Crystal & Space group & System & Theory & Remark & Result & measured \\
\hline
monoclinic K$_{5}$Zr$_{2}$F$_{13}$ & C2/m, #12 & - & DFT (r2SCAN) & - & mean Bader basin volume (K) 19.1 Å³; mean Bader basin volume (Zr) 9.8 Å³; mean Bader basin volume (F) 16.1 Å³ & - \\
Bi4O4I3Cl & Amm2 & - & r²SCAN with spin–orbit coupling & - & valence spin splitting 26 meV; valence spin splitting coefficient α 0.52 eV Å; conduction spin splitting 14 meV; conduction spin splitting coefficient α 0.43 eV Å & - \\
BaLaAlTe4 & P21/m & (010) surface, ending in Te over BaLaAlTe2, from the bulk band edges & hybrid DFT (HSE06) & - & surface electron affinity 4.1 eV & - \\
HfTi4Nb2 & R-3m & - & DFT (r2SCAN) & - & log moment slope with log volume 2.25; hydrostatic bulk modulus 114 GPa & - \\
Chevrel phase NpMo$_{6}$Se$_{8}$ & R$\bar{3}$, #148 & - & DFT (r2SCAN) & - & net magnetic moment 0.0 μB per atom & - \\
P63/mmc Mo2GaC(10-10) on I41/amd LuPO4(100) & - & - & r²SCAN+rVV10 & - & shortest distance across 2.28 Å; interface dipole 0.07 eV & - \\
CoB & Pnma & - & DFT (PBEsol) & - & volume 8 Å³ per atom & volume = 7.86 Å³/atom (diffraction) \\
BaSe & Pm-3m & (110) surface, ending in BaSe over BaSe, from the bulk band edges & hybrid DFT (HSE06) & - & surface electron affinity 2.3 eV & BaSe (cubic, Fm-3m): surface electron affinity = 0.95 eV (298 K) \\
rhombohedral CaMgBiI & R$\bar{3}$m, #166 & - & r²SCAN+rVV10 & - & mean Bader charge (Ca) 1.48 e; mean Bader charge (Mg) 1.53 e; mean Bader charge (Bi) -2.23 e; mean Bader charge (I) -0.78 e & - \\
monoclinic ScAlO$_{3}$ & P2$_{1}$/m, #11 & - & DFT (r2SCAN) & - & rms displacement at 298 K (Sc, a) 0.065 Å; rms displacement at 298 K (Sc, b) 0.059 Å; rms displacement at 298 K (Sc, c) 0.063 Å; rms displacement at 298 K (Al, a) 0.060 Å; rms displacement at 298 K (Al, b) 0.059 Å; rms displacement at 298 K (Al, c) 0.062 Å & - \\
orthorhombic ZnGaON & Pca2$_{1}$, #29 & v$_{\mathrm{N}}$ & r²SCAN with HSE06 band edges & further charges may be stable & transition level above valence band (+3/+1) 0.62 eV; transition level below conduction band (+3/+1) 2.06 eV; transition level above valence band (+1/0) 2.65 eV; transition level below conduction band (+1/0) 0.03 eV & - \\
hexagonal RbScTe$_{2}$ & P6$_{3}$/mmc, #194 & -0.8% biaxial strain in the (0001) plane & MS2 & - & volume 34 Å³ per atom & - \\
orthorhombic CaLaRhCo & Amm2, #38 & - & MACE-MPA-0 (machine-learned potential) & doubtful: it relaxed to a cell whose proportions differ from the given one's by over 8% & lowest optical phonon at the zone centre (negative if imaginary) 64.39 cm⁻¹ & - \\
orthorhombic La$_{4}$BiSe$_{2}$S & Imma, #74 & - & r²SCAN+rVV10 & - & interband ε2 (3 eV) 5.9; interband ε2 (5 eV) 7.2 & - \\
rhombohedral K$_{3}$Li$_{3}$P$_{2}$ & R$\bar{3}$m, #166 & - & DFT (r2SCAN) & - & density 1.56 g/cm³; energy above competing phases 33 meV/atom; cohesive energy 2.31 eV/atom & - \\
monoclinic Zr$_{2}$Pt$_{3}$Se$_{10}$ & C2/m, #12 & nanosheet, 2 layers & HSE06+D3(BJ) & - & surface electron affinity 4.5 eV & - \\
triclinic Cs$_{2}$Al$_{2}$O(PO$_{4}$)$_{2}$ & P$\bar{1}$, #2 & - & DFT (r2SCAN) & - & rms displacement along one axis at 298 K (Cs) 0.150 Å; rms displacement along one axis at 298 K (Al) 0.101 Å; rms displacement along one axis at 298 K (P) 0.100 Å; rms displacement along one axis at 298 K (O) 0.139 Å & - \\
monoclinic Y$_{5}$SbTe$_{5}$ & C2/m, #12 & - & r²SCAN+rVV10 & - & interband ε2 (0.5 eV) 4.9; interband ε2 (0.75 eV) 11; interband ε2 (1 eV) 3.9; interband ε2 (1.25 eV) 1.8; interband ε2 (1.5 eV) 1.1; interband ε2 (2 eV) 2.7 & - \\
tetragonal AgCuHgGeSe$_{4}$ & I$\bar{4}$, #82 & - & r²SCAN+rVV10 & - & bulk over shear modulus 3.51; longitudinal sound speed 3.60 km/s; transverse sound speed 1.63 km/s; mean sound speed 1.84 km/s; Debye temperature 189 K; minimum lattice thermal conductivity 0.45 W/(m K) & - \\
orthorhombic CaP$_{4}$O$_{11}$ & Cmce, #64 & Mg$_{\mathrm{Ca}}$, in the growth that favours it most & r²SCAN with HSE06 band edges & - & formation energy with Fermi level in mid gap 0.29 eV & - \\
monoclinic Mg$_{2}$Ag$_{7}$Sn$_{2}$ & C2/m, #12 & - & DFT (r2SCAN) & - & formation energy 0.0 eV per atom & - \\
Cs(110)/ThIr$_{5}$(10$\bar{1}$0), lattice match 2 & - & - & r²SCAN+rVV10 & - & work of separation 1.39 J/m²; shortest distance across 3.29 Å; contact potential -3.51 eV & - \\
orthorhombic Ti$_{2}$RhPd$_{2}$ & Cmcm, #63 & - & DFT (r2SCAN) & - & nearest neighbours (Ti–Pd) 2.61 Å; nearest neighbours (Ti–Rh) 2.74 Å & - \\
tolbachite (CuCl$_{2}$) & - & - & r²SCAN+rVV10 & - & distance to the next valence band of its spin 0.02 eV & - \\
rhombohedral BaF$_6$Sn & R$\bar{3}$, rhombohedral & nickel replacing tin, under the most favorable growth conditions for the defect & r²SCAN with HSE06 band edges & - & formation energy with Fermi level at valence band top (charge 0) 0.27 eV; formation energy with Fermi level at valence band top (charge -1) 4.31 eV; formation energy with Fermi level at valence band top (charge -2) 9.24 eV & - \\
orthorhombic AcCmZr$_{2}$O$_{7}$ & Imma, #74 & - & DFT (r2SCAN) & - & energy above hull 3 meV/atom; cohesive energy 7.22 eV/atom; density 8.00 g/cm³; net moment 0.00 μB per formula unit; formation energy with spin-orbit coupling -3.705 eV/atom & - \\
monoclinic FeNbS$_{5}$ & P2$_{1}$/m, #11 & - & r²SCAN+rVV10 & - & field gradient Vzz (Fe) -1.89 ×10²¹ V/m²; field gradient's asymmetry (Fe) 0.87; field gradient Vzz (Nb) 3.14 ×10²¹ V/m²; field gradient's asymmetry (Nb) 0.59; quadrupole coupling size (Nb) 24.3 MHz; highest NQR line (Nb) 3.93 MHz & - \\
orthorhombic LiGaS$_{2}$ & Pna2$_{1}$, #33 & - & DFT (r2SCAN) & - & electron mass (along c) 0.37 m_e; electron mass (along b) 0.44 m_e; electron mass (along a) 0.57 m_e & - \\
MnCuZnGa & Pmmm & - & Meep, on r²SCAN & - & wire-grid extinction ratio at 193 nm 16.7 dB; wire-grid transmittance at 193 nm 29 % & - \\
monoclinic Rh$_{2}$Hf$_{3}$O$_{9}$ & C2/c, #15 & - & DFT (r2SCAN) & - & density 8.83 g/cm³; energy above competing phases 127 meV/atom; cohesive energy 6.60 eV/atom & - \\
rhombohedral MgZnSe$_{2}$ & R$\bar{3}$m, #166 & - & DFT (PBEsol) & without LO-TO splitting & highest zone-center phonon frequency 268 cm⁻¹ & - \\
D022 TaNi$_{3}$ & I4/mmm, #139 & - & PBEsol with spin–orbit coupling & - & electron phonon coupling lambda 0.16; three lowest branches share of lambda 37 %; superconducting temperature 0.00 K; superconducting temperature anisotropic 0.00 K; Sommerfeld coefficient with phonon enhancement 4.2 mJ/(K² mol of formula units); states of both spins at Fermi level 0.38 per eV per atom & - \\